Calculated properties

With r2SCAN shifted to the HSE06 gap, we obtain for calcium erbium sulfide [Pnma, no. 62] a refractive index na at 589 nm of 2.49, a refractive index for 589 nm light polarised parallel to the b-axis of 2.52 and a refractive index along the c axis at 589 nm of 2.43.
With r²SCAN, we obtain for Y2Mg3Pd2 [C2/m, no. 12] an ωp of 3.87 eV, a Fermi velocity vF (rms) of 4.97 ×10⁵ m/s, a λ × ρ0 of 17.9 ×10⁻¹⁶ Ω m², a plasma frequency along the direction where it is lowest of 2.85 eV, a maximum plasma frequency of 4.95 eV and a ρλ product along the best axis of 11.8 ×10⁻¹⁶ Ω m².
Calculations on the Mössbauer signal from 151Eu nuclei in Ba3Eu2Si2N6 [C2/c, no. 15] with r²SCAN yield a δIS (Eu, rel. to EuF3) of -7.4 mm/s, a Eu quadrupole interaction eQV_zz of 32.58 mm/s, an EFG tensor eigenvalue Vzz for Eu of 25.9 ×10²¹ V/m² and an asymmetry parameter of the electric field gradient at Eu of 0.65.
Calculations on Mo2Mn4Ga3C3 [C2/c, no. 15] with r²SCAN yield a volume of 12.3 A^3/atom.
With r2SCAN+rVV10, we obtain for the tetragonal BiOCl(001)/hexagonal InN(10-10) interface a W_sep of 0.357 J/m², a shortest distance across the interface of 2.88 Å and an interface dipole Δ of -0.531 eV.
Calculations on silver copper sulfide [Cmcm, no. 63] with r²SCAN yield an EFG tensor eigenvalue Vzz for S of -4.28 ×10²¹ V/m², an asymmetry parameter of the electric field gradient at S of 0.75, an abs(CQ) for S of 7.18 MHz and a highest S NQR frequency of 3.91 MHz.
With r²SCAN, we obtain for Mg2Ag2Bi [P4/mbm, no. 127] an occupation n_4d per Ag atom of 9.9, an occupied Ag 4d band center relative to the Fermi level of -5.40 eV, an occupation n_6s per Bi atom of 1.9, an occupied Bi 6s band center relative to the Fermi level of -11.21 eV, an occupation n_6p per Bi atom of 3.9 and an occupied Bi 6p band center relative to the Fermi level of -3.24 eV.
With r²SCAN, we obtain for yttrium oxyfluoride [Pnma, no. 62] a ΔE_hull of 13 meV atom⁻¹, a crystal binding energy relative to isolated atoms of 6.81 eV per atom and a density of 5.26 g/cm^3. Experimentally, YOF (rhombohedral, R-3m) has a density of 5.23 g/cm³ (powder, X-ray density, X-ray diffraction).
With mBEEF, we obtain for an As substitutional on Se (site 2 of 9) in a sheet of HfSn4SSe9 (1 in 18) (remark: doubtful: it includes the strain energy of another functional's geometry) a substitutional energy of 2.21 eV.
With PBEsol with ACBN0's U's, we obtain for K3SmAs2S8 [C2/c] (on the r2SCAN+rVV10 structure) (remark: 4f levels left out) a theoretical band gap of 2.45 eV. Measurements on K3SmAs2S8 (C2/c) find a band gap of 2.2 eV (UV/vis/NIR spectroscopy).
With r2SCAN with HSE06 band edges, we obtain for interstitial Be in RbBe2P3O10 [C2/c, no. 15] an E(0/2+) - E_VBM of 3.75 eV and an E_CBM - E(0/2+) of 3.85 eV.
With r²SCAN, we obtain for Sr2Ni5B4 [C2/m, no. 12] a 4d-projected local density of states at the Fermi level per eV per strontium atom of 0.18, a 3d-projected local density of states at the Fermi level per eV per nickel atom of 0.51 and a 2p-projected local density of states at the Fermi level per eV per boron atom of 0.26.
With r2SCAN+rVV10, we obtain for the tetragonal MoO2(101)/cubic Al(111) interface a W_sep of 2.15 J/m² and a shortest distance across the interface of 1.83 Å.
Calculations on AgZn2AlO4 [I-42m, no. 121] with r²SCAN yield a bulk modulus B0 of 140 GPa.
Calculations on Au2NbAl [P4/mmm, no. 123] with r²SCAN yield a ΔEf of -0.26 eV per atom.
With r2SCAN+U, we obtain for K2CoSiO4 [Pca21] a density-of-states mass of conduction electrons of 0.56 m_0, a NC (300 K) of 1e+19 cm^-3, an energy difference from the first conduction band to the next with the same spin of 0.18 eV, a hole eff. mass of 30 m_0, a hole DOS effective mass of 16 m_0 and an effective density of states at the valence band edge at 300 K of 1.7e+21 cm^-3.